Calculated properties

## NiAs2 (space group C2/c)
r2SCAN+rVV10 results
remark: without LO-TO splitting
highest optical phonon frequency at Γ: 322 cm⁻¹

## LiO6Te2 (space group Fd-3m, cubic)
SevenNet-0 (machine-learned potential) results
remark: without LO-TO splitting
highest optical phonon frequency at Γ: 558 cm⁻¹

## hexagonal Na3P (space group P63/mmc, hexagonal), -1% (0001) biaxial strain
PBEsol results
remark: without LO-TO splitting
highest optical phonon frequency at Γ: 247 cm⁻¹

## MnO4V2 (space group I41/a, tetragonal)
PBEsol+U results
remark: without LO-TO splitting
highest optical phonon frequency at Γ: 657 cm⁻¹

## TiSiC2 (space group P3m1), -1% biaxial strain in the (0001) plane
PBE results
remark: without LO-TO splitting
highest optical phonon frequency at Γ: 722 cm⁻¹

## BGaPSb (space group P3m1, trigonal)
PBEsol results
remark: without LO-TO splitting
highest optical phonon frequency at Γ: 669 cm⁻¹

## ClK
LDA results
remark: without LO-TO splitting
highest optical phonon frequency at Γ: 162 cm⁻¹
measured: highest zone-centre phonon = 145.4 cm⁻¹

## Ge3C (space group P-4m2)
GFN1-xTB (tight binding) results
remark: without LO-TO splitting
highest optical phonon frequency at Γ: 441 cm⁻¹